Simulation summary

NbHf3Sc4N8 [R-3m]
functional: DFT-r2SCAN
bulk modulus: 249 GPa

Cd3Pt4Ag [I4/mmm]
functional: DFT-PBEsol
bulk modulus: 175 GPa

AlGaSSe2 [Cc]
functional: DFT-PBEsol
bulk modulus: 32 GPa

PNF2 [Cmc21]
functional: r²SCAN+rVV10
bulk modulus: 18 GPa

Bi2Sr3Se6 [R-3m]
functional: r²SCAN+rVV10
bulk modulus: 39 GPa

In2GaAlSb4 [Cm]
functional: DFT-PBEsol
bulk modulus: 46 GPa

CrMo4W5 [P4/mmm]
functional: DFT-r2SCAN
bulk modulus: 297 GPa

Hg2Eu [P6/mmm]
functional: DFT-r2SCAN
bulk modulus: 42 GPa

CaGeTe2 [Imma]
functional: PET-OMAD-S (machine-learned potential)
bulk modulus: 45 GPa

NbSeCl3 [P2/c]
functional: r²SCAN+rVV10
bulk modulus: 18 GPa

Ta2WRu [Fm-3m]
functional: DFT-r2SCAN
bulk modulus: 268 GPa

PtBa4O [Cmcm]
functional: DFT-r2SCAN
bulk modulus: 16 GPa

Sr3La4O9 [Cc]
functional: DFT-r2SCAN
bulk modulus: 99 GPa

Al3MnMg2S8 [R-3m]
functional: DFT-r2SCAN
bulk modulus: 84 GPa

Ti2Ir3CuSi4 [P-4m2], on the lattice of Zr2Ir3CuSi4
functional: DFT-r2SCAN
bulk modulus: 151 GPa

wurtzite-stannite ZnCu2GeS4 [Pmn21]
functional: DFT-r2SCAN
bulk modulus: 82 GPa

SnNb2C MAX phase
functional: DFT (LDA)
bulk modulus: 187 GPa
expt.: bulk modulus 180 GPa (211 MAX phase, hexagonal, powder, 300 K, high-pressure synchrotron XRD in DAC)

IrCa3 [Pnma]
functional: DFT-r2SCAN
bulk modulus: 37 GPa

Mg2KBO3Br2 [R32]
functional: DFT-PBEsol
bulk modulus: 30 GPa

Co2YB2C [I4/mmm]
functional: DFT-r2SCAN
bulk modulus: 191 GPa

Ag7Y2O2Br7Cl2 [I4/mmm]
functional: DFT-r2SCAN
bulk modulus: 45 GPa

LaAg4 [I4/mmm]
functional: DFT-r2SCAN
bulk modulus: 77 GPa

BeScB4 [Cmmm]
functional: DFT-r2SCAN
bulk modulus: 195 GPa

BiAg2LaS4 [P2/m]
functional: DFT-r2SCAN
bulk modulus: 63 GPa

Al3Pd5 [Pbam]
functional: DFT-r2SCAN
bulk modulus: 175 GPa

MnCa2SbO6 [P-1]
functional: r²SCAN+U
bulk modulus: 155 GPa

FeNiSr2O6 [Fm-3m]
functional: r²SCAN+U
bulk modulus: 146 GPa

TaNiP8 [P-31c]
functional: DFT-r2SCAN
bulk modulus: 138 GPa

Sr3In4Ga2As6 [P2/m]
functional: DFT-r2SCAN
bulk modulus: 50 GPa

MoSi2-type AlAu2
functional: DFT-r2SCAN
bulk modulus: 150 GPa

TaNbO5 [Pnma]
functional: DFT-r2SCAN
bulk modulus: 109 GPa

FeCo [P-3m1]
functional: DFT-r2SCAN
bulk modulus: 201 GPa
expt.: FeCo (Pm-3m): bulk modulus 188 GPa (300 K)